| Crystal | Space group | Functional | Result | measured |
|---|---|---|---|---|
| Ni9Al3C | P4/mmm | DFT (r2SCAN) | E_hull 55 meV/atom; E_coh 4.97 eV per atom; electronic density of states at the Fermi level N(E_F) 0.57 per eV per atom; γ_band 17.4 mJ/(mol K²); mass density 7.37 g/cc | - |
| B1 zirconium nitride (ZrN) | - | r2SCAN, harmonic | entropy of lattice vibrations at 298 K at the r2SCAN level 39.2 J/(mol K); highest Γ-point phonon frequency without LO-TO splitting (r2SCAN) 487 1/cm; largest imaginary phonon frequency (r2SCAN, given as negative, 0 if none) 0 1/cm; lowest zone-centre optical mode frequency calculated with r2SCAN (negative if imaginary) 487 1/cm; ⟨ω_ph⟩ (r2SCAN) 328 1/cm; zero-point energy E_ZP from r2SCAN phonons 60.9 meV/atom | standard entropy 38.86 J/(mol K) (298 K) |
| Zr2VNiGe2 | P-4m2 | PBEsol+DMFT | Sommerfeld coefficient γ 28.356 mJ/(mol K²) | - |
| MoP | I41md | DFT (r2SCAN) | E_hull 46 meV/atom; E_coh 5.17 eV per atom; electronic density of states at the Fermi level N(E_F) 0.59 per eV per atom; γ_band 2.80 mJ/(mol K²); mass density 7.29 g/cc | MoP (P-6m2): Sommerfeld coefficient 2.38 mJ/(mol K²) (from the heat capacity, on a single crystal), density 7.34 g/cm³ |
| HfPdAl | P-62c | DFT (r2SCAN) | E_hull 0.0 meV/atom; E_coh 5.45 eV per atom; electronic density of states at the Fermi level N(E_F) 0.41 per eV per atom; γ_band 2.91 mJ/(mol K²); mass density 9.99 g/cc; heat of formation with spin-orbit effects included -0.770 eV per atom | - |
| Fe2TeSeS2 | Pm | PBEsol+DMFT | Sommerfeld coefficient γ 1.860 mJ/(mol K²) | - |
| W6CoPtNi4 | Amm2 | PBEsol+DMFT | Sommerfeld coefficient γ 22.97 mJ/(mol K²) | - |
| SrIrGeSi2 | I4mm | DFT (r2SCAN) | E_hull 32 meV/atom; E_coh 5.06 eV per atom; electronic density of states at the Fermi level N(E_F) 0.35 per eV per atom; γ_band 4.15 mJ/(mol K²); mass density 7.20 g/cc; heat of formation with spin-orbit effects included -0.628 eV per atom | - |
| thallium indium disulfide (TlInS2) | R3m | PET-OMAD-S (machine-learned potential) | wavenumber of the lowest-lying optical phonon at the Brillouin zone centre (negative if imaginary) 46.79 1/cm; mean coefficient of linear thermal expansion at room temperature 20.99 10⁻⁶/K; α_⊥c(300 K) 8.945 10⁻⁶/K; c-axis coefficient of thermal expansion (CTE) at room temperature 45.08 10⁻⁶/K; Grüneisen parameter at room temperature 1.914; heat capacity at room temperature under constant pressure 98.36 J/(mol K) | - |
| InSnSe | I4/mmm | r2SCAN+rVV10 | E_hull 82 meV/atom; E_coh 3.30 eV per atom; electronic density of states at the Fermi level N(E_F) 0.30 per eV per atom; γ_band 2.13 mJ/(mol K²); mass density 6.68 g/cc; heat of formation with spin-orbit effects included -0.363 eV per atom | - |
| Sc4Ga3Al | Pmm2 | DFT (r2SCAN) | E_hull 37 meV/atom; E_coh 4.13 eV per atom; electronic density of states at the Fermi level N(E_F) 0.70 per eV per atom; γ_band 13.20 mJ/(mol K²); mass density 4.27 g/cc | - |
| YTi2Fe9 | R-3m | DFT (r2SCAN) | E_hull 4 meV/atom; E_coh 4.73 eV per atom; electronic density of states at the Fermi level N(E_F) 0.41 per eV per atom; γ_band 11.6 mJ/(mol K²); mass density 6.83 g/cc | - |